DFT results

With HSE06, we obtain for the (100) surface plane of WNi3 (I4/mmm) (thickness t = 8.9 Å) an electronic DOS in a window of about ±0.2 eV centered on the Fermi energy of 0.473 states/eV per atom.
With MS-PBEl, we obtain for Ru3CuGa4 (R-3m) an electronic DOS in a window of about ±0.2 eV centered on the Fermi energy of 0.257 states/eV per atom.
Calculations on Ti2VNi3 (R-3m) (+2% uniaxial strain along [1-100]) with PBEsol yield an electronic DOS in a window of about ±0.2 eV centered on the Fermi energy of 1.368 states/eV per atom, a strain energy of 3.883 meV per atom and a uniaxial stress σ (positive in tension) of 4.727 GPa.
Calculations on BaEr2CuO5 (Immm) with r2SCAN yield an electronic DOS in a window of about ±0.2 eV centered on the Fermi energy of 0.096 states/eV per atom, a DOS spin polarization near EF of 3.99 % and a highest spin moment of any atom of 2.946 μ_B.
With HSE06, we obtain for a (010)-oriented film of CaAgGe2 (about 8 Å thick, orientation given in the ordered crystal's axes, with copper in place of the outermost silver) an electronic DOS in a window of about ±0.2 eV centered on the Fermi energy of 0.428 states/eV per atom.
Calculations on the (110) surface plane of CoNi3Cu2 (P4mm) (thickness t = 5.2 Å) with LDA (remark: doubtful) yield an electronic DOS in a window of about ±0.2 eV centered on the Fermi energy of 1.551 states/eV per atom and a DOS spin polarization near EF of -73.24 %.
Calculations on V4CrMn3 (P4/mmm) with BEEF-vdW yield an electronic DOS in a window of about ±0.2 eV centered on the Fermi energy of 0.653 states/eV per atom.
With HSE06, we obtain for Nb2Ru3In (P4/mmm) an electronic DOS in a window of about ±0.2 eV centered on the Fermi energy of 0.586 states/eV per atom.
Calculations on Zr4PdLi (P4/mmm) with optB88-vdW yield an electronic DOS in a window of about ±0.2 eV centered on the Fermi energy of 0.609 states/eV per atom.
With HSE06, we obtain for Sc2PdCu2 (I4/mmm) an electronic DOS in a window of about ±0.2 eV centered on the Fermi energy of 0.397 states/eV per atom.
Calculations on TiRh4Zn2Ge (P4/mmm) (-1% biaxial strain in the (001) plane) with MGGAC yield an electronic DOS in a window of about ±0.2 eV centered on the Fermi energy of 0.258 states/eV per atom.
With HLE17, we obtain for Nb3W2Mo3 (Immm) an electronic DOS in a window of about ±0.2 eV centered on the Fermi energy of 0.512 states/eV per atom.
With vdW-DF-cx, we obtain for SrAuSb (P-6m2) an electronic DOS in a window of about ±0.2 eV centered on the Fermi energy of 0.197 states/eV per atom.
With r2SCAN, we obtain for Hf2MnCo3 (R-3m) an electronic DOS in a window of about ±0.2 eV centered on the Fermi energy of 0.623 states/eV per atom, a DOS spin polarization near EF of -23.67 % and a highest spin moment of any atom of 2.856 μ_B.
With HSE06, we obtain for Ti2AuAgAl2 (P-6m2) an electronic DOS in a window of about ±0.2 eV centered on the Fermi energy of 0.618 states/eV per atom.
Calculations on RuCo6Ag3 (P3m1) (ε_[1-100] = +1.2%, uniaxial) with r2SCAN yield an electronic DOS in a window of about ±0.2 eV centered on the Fermi energy of 0.713 states/eV per atom, a DOS spin polarization near EF of -39.22 % and a highest spin moment of any atom of 1.936 μ_B.
With PBEsol, we obtain for LaMnGe (P4/nmm) (ε_[001] = -2%, uniaxial) an electronic DOS in a window of about ±0.2 eV centered on the Fermi energy of 0.863 states/eV per atom, a DOS spin polarization near EF of -72.41 %, a highest spin moment of any atom of 1.939 μ_B, a magnetocrystalline anisotropy energy (MAE, easy axis positive) of 0.229 meV per atom, a magnetocrystalline anisotropy energy density (positive for an easy axis) of 1.810 MJ/m³ and an orbital magnetic moment of the most magnetic element of 0.016 μ_B. Measurements on unstrained LaMnGe (P4/nmm) find an ordered moment of 2.41 μB (for Mn, 280 K, neutron powder diffraction).
Calculations on Sc3Al (Pm-3m) with LDA yield an electronic DOS in a window of about ±0.2 eV centered on the Fermi energy of 1.317 states/eV per atom, an average vF of 2.424 10⁵ m/s, a GH of 45.46 GPa, an E_VRH of 111.8 GPa, a C11 of 115.0 GPa and a C12 of 45.72 GPa.
With PBEsol, we obtain for Mn4HgGaC2 (P-6m2) (in the ferromagnetic phase) an electronic DOS in a window of about ±0.2 eV centered on the Fermi energy of 0.519 states/eV per atom, a DOS spin polarization near EF of -20.22 % and a highest spin moment of any atom of 2.122 μ_B.
With LDA, we obtain for RhCu2Ga (P4/mmm) (ε_[110] = +3%, uniaxial) an electronic DOS in a window of about ±0.2 eV centered on the Fermi energy of 0.243 states/eV per atom, an average vF of 6.358 10⁵ m/s, a strain energy of 8.093 meV per atom and a uniaxial stress σ (positive in tension) of 6.631 GPa.
With optPBE-vdW, we obtain for ScNbBi (I4/mmm) an electronic DOS in a window of about ±0.2 eV centered on the Fermi energy of 0.763 states/eV per atom.
Calculations on Ti2AlSi (P4/mmm) with PBEsol yield an electronic DOS in a window of about ±0.2 eV centered on the Fermi energy of 0.630 states/eV per atom, an average vF of 4.914 10⁵ m/s, a GH of 83.41 GPa, an E_VRH of 208.3 GPa, a C11 of 199.1 GPa and a C12 of 115.3 GPa.
Calculations on FeNi5 (P-62m) with LDA yield an electronic DOS in a window of about ±0.2 eV centered on the Fermi energy of 1.042 states/eV per atom, a DOS spin polarization near EF of -64.23 % and a highest spin moment of any atom of 2.515 μ_B.
With LDA, we obtain for HfIr (P4/mmm) an electronic DOS in a window of about ±0.2 eV centered on the Fermi energy of 0.775 states/eV per atom and an average vF of 5.043 10⁵ m/s.
With PBEsol, we obtain for Hf3C2 (R-3m) an electronic DOS in a window of about ±0.2 eV centered on the Fermi energy of 0.449 states/eV per atom, a direction-averaged Drude plasma frequency of 3.430 eV, an in-plane Drude plasma frequency of 3.724 eV, an intraband plasma energy for polarisation parallel to the c axis of 2.749 eV, a ⟨ρλ⟩ (orientational average) of 18.70 10⁻¹⁶ Ω m² and an in-plane ρ0 × λ (⊥ c) of 15.97 10⁻¹⁶ Ω m².
Calculations on Ca3BiO6 (R-3) (with the lattice vectors of Sr3BiO6) with BLYP yield an electronic DOS in a window of about ±0.2 eV centered on the Fermi energy of 1.506 states/eV per atom.
With LDA, we obtain for HfTi3CrC5 (R3m) an electronic DOS in a window of about ±0.2 eV centered on the Fermi energy of 0.332 states/eV per atom.
Calculations on NbWGe2Si2 (C2/m) with PBEsol yield an electronic DOS in a window of about ±0.2 eV centered on the Fermi energy of 0.279 states/eV per atom, a GH of 152.1 GPa, an E_VRH of 359.7 GPa, a direction-averaged Drude plasma frequency of 4.147 eV, a ⟨ρλ⟩ (orientational average) of 17.22 10⁻¹⁶ Ω m² and a Voigt-Reuss-Hill Poisson ratio ν_VRH of 0.183.
Calculations on Cu7Co (Fm-3m) with HSE06 (remark: not the ground state) yield an electronic DOS in a window of about ±0.2 eV centered on the Fermi energy of 0.244 states/eV per atom, a DOS spin polarization near EF of 1.39 %, a GH of 56.71 GPa, an E_VRH of 148.1 GPa, a C11 of 171.1 GPa and a C12 of 105.4 GPa.
With HSE06, we obtain for the (001) surface of Sr4IrPd (C2/c) (6.4 Å film) an electronic DOS in a window of about ±0.2 eV centered on the Fermi energy of 0.560 states/eV per atom.
Calculations on WP2 (Immm) (with the lattice vectors of TaP2) with HSE06 yield an electronic DOS in a window of about ±0.2 eV centered on the Fermi energy of 0.428 states/eV per atom.
With r2SCAN, we obtain for MoAs (Cmcm) an electronic DOS in a window of about ±0.2 eV centered on the Fermi energy of 0.862 states/eV per atom, an average vF of 4.200 10⁵ m/s, a direction-averaged Drude plasma frequency of 5.619 eV and a ⟨ρλ⟩ (orientational average) of 7.929 10⁻¹⁶ Ω m².